Simulation summary

* vanadium(IV) carbide (#194): DFT (PBE) heat of formation -0.43 eV/atom [experiment: VC (cubic, Fm-3m): formation enthalpy -100.8 kJ/mol (298 K)]
* lithium tetraselenophosphate (#215): HSEsol heat of formation -0.88 eV/atom
* PbHgMo₂S₄ (#164): DFT (r2SCAN) heat of formation -0.66 eV/atom
* Fe₃ZnAl₂ (#12): DFT (r2SCAN) heat of formation -0.18 eV/atom
* LiLuOF₂ (#63): hybrid DFT (HSE06) heat of formation -3.55 eV/atom
* NaLuO₂ (#15): DFT (r2SCAN) heat of formation -3.06 eV/atom
* Pb2ScNbO6 (R3): r²SCAN+rVV10 heat of formation -2.58 eV/atom
* Mo₃TiN₄ (#221): DFT (PBE) heat of formation -0.52 eV/atom
* KCuF₆ (#148): DFT (r2SCAN) heat of formation -1.63 eV/atom
* K₂Sr₂Hg (#139): DFT (r2SCAN) heat of formation -0.20 eV/atom
* Lu₂Co₁₅Zn₂ (#166): DFT (r2SCAN) heat of formation -0.08 eV/atom
* HoMg₃Au₄ (#229): vdW-DF3-opt2 heat of formation -0.64 eV/atom
* NiCuAl₂Si₂ (#166): DFT (r2SCAN) heat of formation -0.28 eV/atom
* KBiTi₂O₆ (#1): DFT (r2SCAN) heat of formation -2.66 eV/atom
* Ca₂As (#139): r²SCAN+rVV10 heat of formation -1.13 eV/atom
* BeZnS₂ (#156): WC heat of formation -0.93 eV/atom
* lithium metaborate (#4): hybrid DFT (HSE06) heat of formation -2.47 eV/atom [experiment: LiBO2 (P21/c): formation enthalpy -246.7 kcal/mol (298 K)]
* Nb₂AlC MAX phase (#194): DFT (PBE) heat of formation -0.54 eV/atom
* CaEuSnCl6 (P312): r²SCAN+rVV10 heat of formation -2.21 eV/atom
* RbTlBi₂O₄ (#5): hybrid DFT (HSE06) heat of formation -1.07 eV/atom
* Mg2SiO4 (I4/mmm): DFT (PBE) heat of formation -2.46 eV/atom [experiment: Mg2SiO4 (Pnma): formation enthalpy -2174 kJ/mol (298 K)]
* YScS₂ (#194): DFT (r2SCAN) heat of formation -2.18 eV/atom
* BaMg5Pb3 (Cmcm): DFT (r2SCAN) heat of formation -0.33 eV/atom
* Ni₂RhSb (#123): DFT (PBE) heat of formation -0.18 eV/atom
* YFe₄N₄ (#87): DFT (r2SCAN) heat of formation -0.46 eV/atom
* GaIn₂P₃ (#119): PET-MAD-S 1.6 (machine-learned potential) heat of formation -0.40 eV/atom
* W₂Ni₃Be (#194): DFT (PBE) heat of formation -0.13 eV/atom
* half-Heusler ZrNiGe (F-43m): DFT (PBE) heat of formation -0.80 eV/atom
* rock-salt LuS (Fm-3m): DFT (PBE) heat of formation -1.81 eV/atom [experiment: formation enthalpy -416.6 kJ/mol (powder, 298 K, Knudsen effusion mass spectrometry with Gibbs-Duhem integration)]
* WC-type tantalum(IV) carbide: DFT-LDA heat of formation -0.26 eV/atom [experiment: TaC (Fm-3m): formation enthalpy -143.6 kJ/mol (298 K)]
* RbK₂AuSi₄ (#59): r²SCAN+rVV10 heat of formation -0.20 eV/atom
* MnFeO₃(OH) (#4): r²SCAN+U heat of formation -1.58 eV/atom